Simulation summary

Rb3AsS4 (I-43m) by r2SCAN => cell volume per atom 31.9 Å³/atom
La2Cd17 (R-3m) by r²SCAN, for the best-conducting or the mean polarisation => lowest plasmon energy for the most conductive or the average polarisation 8.68 eV
iron trigallide (FeGa3) (P42/mnm) by r²SCAN+D4 => cell volume per atom 15.3 Å³/atom; vs lab value: volume = 16.07 Å³/atom (diffraction)
α-GeSe (Pnma) by r²SCAN+D3 (remark: D3 may have made this false) => formation energy per atom -0.22 eV per atom; vs lab value: formation enthalpy = -50.3 kJ/mol (298.15 K, fluorine combustion calorimetry)
CaTiPt2Zn (I-4m2) by r2SCAN => interband contribution to ε2 at 0.5 eV 67, interband contribution to ε2 at 0.75 eV 29, interband contribution to ε2 at 1 eV 28, interband contribution to ε2 at 1.25 eV 15, interband contribution to ε2 at 1.5 eV 16, interband contribution to ε2 at 2 eV 16
Mg30MnNbO32 (P4/mmm) by r²SCAN+U => NN Mg–O separation 2.01 Å, NN Mn–O separation 2.16 Å, NN Nb–O separation 2.22 Å
P63/mmc InGaO3(10-12) on top of P42/mnm SnO2(110) by r²SCAN+rVV10 with HSE06 band edges => VBO (InGaO3 relative to SnO2) 0.272 eV, CBO (InGaO3 relative to SnO2) 0.716 eV
Cu(NO3)2 (Pmn21), neutral O vacancy, site 2a at 0 0.67 0.6, O-rich by r2SCAN => energy of formation 0.94 eV